Simulation summary

Crystal, Space group, System, expt., Method, Remark, Result
Zn6CuZr2, P-3m1, -, -, r²SCAN, -, R(450 nm) 46 %; R(550 nm) 49 %; R(633 nm) 56 %; R(650 nm) 57 %
Sc4Ir2Pd, R-3m, -, -, r²SCAN, -, ρλ along the worst axis 15.1 ×10⁻¹⁶ Ω m²
AgZrCd, P63/mmc, -, -, r²SCAN, -, "ab-plane electron-phonon resistivity at 300 K 100.5 μΩ cm; ρc (phonon-limited, 300 K) 14.90 μΩ cm; λ 0.497; mean free path of electrons at 300 K 4.891 nm"
AlCoLa, Pnma, -, -, r²SCAN, -, Vzz(La) 5.15 ×10²¹ V/m²; η of the EFG at La 0.56; modulus of the lanthanum nuclear quadrupole coupling e²Qq/h 25.7 MHz; highest pure quadrupole resonance frequency of lanthanum 5.32 MHz; Vzz(Co) 3.46 ×10²¹ V/m²; η of the EFG at Co 0.19
GaZn16Zr2, R3m, -, -, r²SCAN, -, real part of the dielectric function at 633 nm 7.1; imaginary part of the relative permittivity at 633 nm 28
kagome-staircase V2Ni3O8, -, -, -, PBEsol+DMFT, -, largest long-lived d-shell local moment in the paramagnetic state 1.828 μ_B; maximum instantaneous local moment of a d shell 1.880 μ_B
CoAl on GaSb(001), -, -, -, r2SCAN with HSE06 band edges, this method failed a lab check: a barrier's change between two contacts on one III–V crystal; this method failed a lab check: a barrier's change between two nitrides or other such compounds on Si or Ge, n-SBH 0.34 eV; p-SBH 0.20 eV
UAcCe2O8, Pmmm, -, -, r2SCAN+U, -, b-axis hole effective mass 11 m_e; hole effective mass along a 20 m_e
ZnBaSbF, P4/nmm, -, -, r²SCAN, -, threshold photon energy ħω_ib for interband absorption 1.99 eV; fraction of incident sunlight absorbed by an opaque specimen 69 %; daylight transmittance of a 10 nm film 52 %; energy width ΔE of the hyperbolic window 0.02 eV; mean imaginary part of the interband dielectric function from 800 to 2500 nm 0.09
elpasolite YNaCs2Br6, Fm-3m, +1.6% equibiaxial strain in (001), -, rSCAN, -, calculated band gap 4.69 eV
Ti3SiC2, P63/mmc, -, -, AM05, -, net spin moment 0.00 μB/atom
PuSc2S4, Cmcm, -, -, r²SCAN, -, Vzz(Sc) -1.40 ×10²¹ V/m²; η of the EFG at Sc 0.16; modulus of the scandium nuclear quadrupole coupling e²Qq/h 7.44 MHz; highest pure quadrupole resonance frequency of scandium 1.59 MHz
AlGaZn3Se6, R3, "point defect V_Ga, in the growth environment that most promotes this defect", -, r2SCAN with HSE06 band edges, -, ΔEf(q = +1) with the Fermi energy at the VBM 2.13 eV; ΔEf(q = -2) with the Fermi energy at the VBM 4.29 eV; ΔEf(q = -3) with the Fermi energy at the VBM 6.01 eV
In2O3, C2/m, -, "In2O3 (Ia-3): highest zone-centre phonon 636 cm⁻¹ (at 10 K, by Raman spectroscopy, on a single crystal)", r²SCAN, without LO-TO splitting, highest phonon wavenumber at q = 0 (without LO–TO splitting) 647 cm⁻¹
Ni2AgCu2Al5, C2/m, -2.4% biaxial strain in the (010) plane, -, r²SCAN, -, average DOS within approximately ±0.2 eV of the Fermi level 0.257 states/eV per atom; average in-plane stress (σxx + σyy)/2 (tensile > 0) -6.899 GPa
IrNi3Si2, P-6m2, -, -, optB88-vdW, -, average DOS within approximately ±0.2 eV of the Fermi level 0.554 states/eV per atom
Ba4Co2NbMoO12, Cmmm, -, -, r2SCAN+U, -, energy above the convex hull 19 meV/atom; mass per unit volume 6.54 g/cm³
LaCu3S3, P-31m, -, -, r²SCAN, -, Cu–S nearest-neighbor distance 2.34 Å; La–S nearest-neighbor distance 2.88 Å
AuPdScY, F-43m, -, -, r²SCAN, -, 4d-projected electron count per Y site in the occupied bands 2.2; centroid of the occupied Y 4d PDOS (EF = 0) -2.66 eV; 3d-projected electron count per Sc site in the occupied bands 1.7; centroid of the occupied Sc 3d PDOS (EF = 0) -2.18 eV; 4d-projected electron count per Pd site in the occupied bands 9.3; centroid of the occupied Pd 4d PDOS (EF = 0) -3.29 eV
GaCr3C, Pm-3m, -, -, r²SCAN, -, shear modulus G 126 GPa; tensile modulus 292 GPa; Poisson's ratio 0.16; mass per unit volume 6.40 g/cm³; bulk modulus B 144 GPa; universal anisotropy index (5G_V/GR + KV/KR − 6) 0.18
HgAsP, P3m1, electrons in the conduction band, -, HSE06+SOC, -, peak relaxation-time-normalized power factor at 300 K 13 ×10¹⁰ W/(m K² s); peak relaxation-time-normalized power factor at 600 K 49 ×10¹⁰ W/(m K² s); peak relaxation-time-normalized power factor at 900 K 97 ×10¹⁰ W/(m K² s)
C17H14BFN2O2, P21, -, -, r2SCAN+rVV10, -, Vzz(B) -1.75 ×10²¹ V/m²; η of the EFG at B 0.26; modulus of the boron nuclear quadrupole coupling e²Qq/h 1.72 MHz; highest pure quadrupole resonance frequency of boron 0.868 MHz; Vzz(F) 13.9 ×10²¹ V/m²; η of the EFG at F 0.08
CV2, P-3m1, uniaxial strain ∥ [0001]: +1%, -, PBEsol, without LO-TO splitting, highest phonon wavenumber at q = 0 (without LO–TO splitting) 700 cm⁻¹
P42/mnm MgF2(101) on top of Cmce KO(111), -, -, -, r2SCAN+rVV10 with HSE06 band edges, -, valence band discontinuity ΔEv (positive if higher in MgF2) -7.41 eV; conduction band discontinuity ΔEc (positive if higher in MgF2) -2.01 eV
GaNi8Ge2, Immm, -, -, PET-OMat-S (machine-learned potential), without LO-TO splitting, highest phonon wavenumber at q = 0 (without LO–TO splitting) 285 cm⁻¹
CuPt-ordered Ga0.5Al0.5As, R3m, external pressure of 1 GPa, "Ga0.5Al0.5As (alloy, F-43m) at ambient pressure: thermal conductivity 11 W/(m K) (alloy)", PBEsol, -, lowest zone-center optical phonon frequency (negative if imaginary) 61.48 cm⁻¹; directionally averaged lattice thermal conductivity κL at 300 K 35.80 W/(m K); κ_lat ⊥ c at 300 K 37.11 W/(m K); lattice thermal conductivity parallel to c (300 K) 33.16 W/(m K); average κL at 300 K (isotopically pure) 36.24 W/(m K)
Na3BaSr2BiAs2, Amm2, -, -, r2SCAN+rVV10, -, VB1–VB2 splitting 0.19 eV
Cu2V3, I4/mmm, -, -, r²SCAN, -, real part of the dielectric function at 633 nm 4.1; imaginary part of the relative permittivity at 633 nm 29
Cu2ZnSiS2Te2, C2, +0.75% biaxial strain in the (001) plane, -, PBEsol, -, lowest zone-center optical phonon frequency (negative if imaginary) 64.76 cm⁻¹
Cr3BeP2, Pmc21, -, -, r²SCAN, -, calculated band gap 0.00 eV
VMnTlF6, C2, -, -, r2SCAN+U, -, energy above the convex hull 38 meV/atom; mass per unit volume 4.56 g/cm³; formation enthalpy with spin-orbit coupling -2.809 eV per atom
In5PtIrLa, Imm2, -, -, r²SCAN, -, mean Bader atomic volume of lanthanum 24.3 Å3; mean Bader atomic volume of iridium 25.5 Å3; mean Bader atomic volume of platinum 26.3 Å3; mean Bader atomic volume of indium 21.3 Å3